{"formula": "calcium manganese nitride Ca₃MnN₃", "sg": "Cmcm", "case": "(010) slab, terminated by Ca over 2 Ca, from the bulk band edges", "xc": "hybrid DFT (HSE06)", "remark": "The ionisation energy lies outside the usual range, so it may be wrong", "surface ionization energy [eV]": 2.51}
{"formula": "Ba3Ga2Ge4O14", "sg": "P321", "case": "at 300 K", "xc": "DFT (r2SCAN)", "lattice thermal conductivity [W/(m K)]": 4.1, "isotopically pure lattice thermal conductivity [W/(m K)]": 4.1, "lattice thermal conductivity in 100 nm grains [W/(m K)]": 2.6, "lattice thermal diffusivity [mm²/s]": 1.8, "isochoric heat capacity [MJ/(m³ K)]": 2.24, "heat capacity weighted anharmonic linewidth percent of frequency": 1.9}
{"formula": "monolayer HfNBr stacked on monolayer GaS", "xc": "r2SCAN+rVV10", "binding energy [meV/Å²]": 13.39, "spacing [Å]": 3.551, "interface dipole [eV]": -0.032}
{"formula": "jalpaite (Ag₃CuS₂)", "xc": "DFT (r2SCAN)", "hydrostatic bulk modulus [GPa]": 33.7}
{"formula": "Cr₂Ge₃O₁₀", "sg": "Cm", "xc": "r2SCAN+rVV10", "computed band gap [eV]": 0.00}
{"formula": "PbNp(PO₄)₂", "sg": "R3̄", "xc": "r2SCAN+U", "energy above hull [meV/atom]": 18, "density [g/cm³]": 6.63}
{"formula": "KGe₂N₃", "sg": "Cmc2₁", "xc": "DFT (r2SCAN)", "energy above hull [meV/atom]": 0.0, "cohesive energy [eV/atom]": 4.09, "density [g/cm³]": 4.80}
{"formula": "rubidium potassium hydride RbK₅H₆", "sg": "C2/m", "xc": "r2SCAN + SOC", "valence spin splitting [meV]": 0.00, "valence spin splitting coefficient α [eV Å]": 0.00, "conduction spin splitting [meV]": 0.00, "conduction spin splitting coefficient α [eV Å]": 0.00}
{"formula": "ordered LiCd₀.₅Zn₀.₅F₃", "sg": "R3", "xc": "hybrid DFT (HSE06)", "computed band gap [eV]": 6.34}
{"formula": "hafnium titanium selenide Hf₂TiSe₆", "sg": "C2/m", "xc": "r2SCAN+rVV10", "elastic constant (C46) [GPa]": 21.3}
{"formula": "La2YScSe6", "sg": "P21/c", "case": "at 600 K", "xc": "r2SCAN+rVV10", "lattice thermal conductivity (a) [W/(m K)]": 0.69, "lattice thermal conductivity (b) [W/(m K)]": 0.95, "lattice thermal conductivity (c) [W/(m K)]": 0.80}
{"formula": "Heusler Pd₂HfAl", "sg": "Fm3̄m", "xc": "r2SCAN+D3", "lattice constant a [Å]": 6.354, "measured": "a = 6.376 Å (polycrystal, powder XRD)"}
{"formula": "brannerite-type zinc metavanadate", "xc": "DFT (r2SCAN)", "percent change of axes for 1 percent of volume (a)": 0.18, "percent change of axes for 1 percent of volume (b)": 0.01, "percent change of axes for 1 percent of volume (c)": 0.43}
{"formula": "Ca₄NAsTe", "sg": "Cmcm", "xc": "vdW-DF3-opt2", "volume [Å³ per atom]": 24.2}
{"formula": "vanadium indium nitride V₇InN₂", "sg": "P4/mmm", "xc": "hybrid DFT (HSE06)", "remark": "doubtful: it includes the strain energy of another functional's geometry", "energy of formation [eV per atom]": -0.57}
{"formula": "CaAg₃Ga₂ intermetallic", "sg": "P6/mmm", "xc": "DFT-PBEsol", "bulk modulus [GPa]": 78}
{"formula": "Pb₃Fe₂(PO₄)₄", "sg": "P2₁/c", "xc": "hybrid DFT (HSE06)", "computed band gap [eV]": 3.59}
{"formula": "InAlO2", "sg": "R-3m", "case": "(0001) surface", "xc": "r2SCAN+rVV10", "work function [eV]": 3.93}
{"formula": "francium americium fluoride Fr₂AmF₇", "sg": "C2/c", "xc": "DFT (r2SCAN)", "site moments (Am) [μB]": 3.71}
{"formula": "Li2MnHfS4", "sg": "P2/m", "xc": "DFT (r2SCAN)", "energy of formation [eV per atom]": -1.55}
{"formula": "Dy₃CuGeS₇", "sg": "P6₃", "xc": "DFT (r2SCAN)", "strongest infrared line [cm-1]": 243, "strongest infrared line's intensity [km/mol]": 1604, "total infrared intensity [km/mol]": 4400, "highest polar longitudinal frequency [cm-1]": 438}
{"formula": "ordered Cd₀.₈Zn₀.₂S₀.₈Te₀.₂(112̄0) slab", "sg": "R3m", "case": "slab thickness = 4.1 Å", "xc": "DFT (r2SCAN)", "surface ionization energy [eV]": 6.11}
{"formula": "Cs₃AlGe₂O₇", "sg": "C2/c", "xc": "DFT (r2SCAN)", "bulk over shear modulus": 2.43, "longitudinal sound speed [km/s]": 3.43, "transverse sound speed [km/s]": 1.77, "mean sound speed [km/s]": 1.98, "Debye temperature [K]": 218, "minimum lattice thermal conductivity [W/(m K)]": 0.53}
{"formula": "VPd6Cu", "sg": "P4/mmm", "xc": "DFT (r2SCAN)", "shear modulus [GPa]": 64.9, "Young's modulus [GPa]": 174, "Poisson ratio": 0.34, "density [g/cm³]": 10.9, "hydrostatic bulk modulus [GPa]": 182, "universal anisotropy index": 1.3}
{"formula": "ordered Cs₀.₂₅Rb₀.₇₅IrTaO₆", "sg": "P312", "xc": "DFT (r2SCAN)", "energy of formation [eV per atom]": -1.81}
{"formula": "TlAgTeO₃", "sg": "Iba2", "xc": "r2SCAN+rVV10 and r2SCAN", "strongest infrared line [cm-1]": 660, "strongest infrared line's intensity [km/mol]": 560, "total infrared intensity [km/mol]": 3245, "highest polar longitudinal frequency [cm-1]": 729}
{"formula": "NaCaSbO₄", "sg": "P2₁/c", "xc": "DFT (r2SCAN)", "energy of formation [eV per atom]": -2.23}
{"formula": "cobalt tin silicide CoSnSi₂", "sg": "P4/mbm", "xc": "DFT (r2SCAN)", "density [g/cm³]": 4.85, "energy above competing phases [meV/atom]": 538, "cohesive energy [eV/atom]": 4.09, "states at Fermi level [per eV per atom]": 0.38}
{"formula": "ordered HgS₀.₂Se₀.₂Te₀.₆", "sg": "R3m", "xc": "PET-MAD-S 1.6 (machine-learned potential)", "energy of formation [eV per atom]": -0.20}
{"formula": "antimony pentaselenide", "sg": "C2/c", "xc": "DFT (r2SCAN)", "density [g/cm³]": 5.321, "mean distance to the nearest neighbour [Å]": 2.589, "lattice constant a [Å]": 15.08, "lattice constant b [Å]": 7.083, "lattice constant c [Å]": 7.529, "β of the conventional cell [°]": 97.75}
{"formula": "MgIrGe", "sg": "P4/nmm", "xc": "DFT (r2SCAN)", "states at the Fermi level [per eV per atom]": 0.41}
{"formula": "ordered Ga₀.₇₅Al₀.₂₅P₀.₂₅As₀.₇₅", "sg": "R3m", "case": "P = 4 GPa", "xc": "B3PW91", "computed band gap [eV]": 2.46}